Calculated properties

compound, symmetry, system, method, result, measured
tungsten diboride (WB2), Imma, -, DFT-PBE, calculated band gap 0.0 eV, "WB2 (P63/mmc): band gap = 0 eV (metallic, no gap)"
PbBi(001) surface, Fm-3m, 6.4-Å-thick slab, PET-OMAD-S (machine-learned potential), surface energy 0.1 J/m², -
LiAlSi, F-43m, (110) in-plane biaxial strain of -2%, DFT-HSE06, calculated smallest direct gap 2.082 eV, -
LuCuS2, P3m1, in the unit cell of ScCuS2, DFT-HSE06, calculated band gap 2.0 eV, -
RbFeSe2, C2/c, -, r2SCAN+rVV10, bulk modulus 20 GPa, -
LuPt2Sn, P63/mmc, -, DFT-PBE, density 14.17 g/cm³; energy above competing phases -18 meV/atom; cohesive energy 5.57 eV/atom; states at Fermi level 0.43 per eV per atom, -
BaRuOsO6, P2/m, -, DFT-r2SCAN, magnetic moment 0.4 μB per atom, -
MoVC2, R3m, -, DFT-PBEsol, lowest optical phonon at the zone centre (negative if imaginary) 120.3 cm⁻¹, -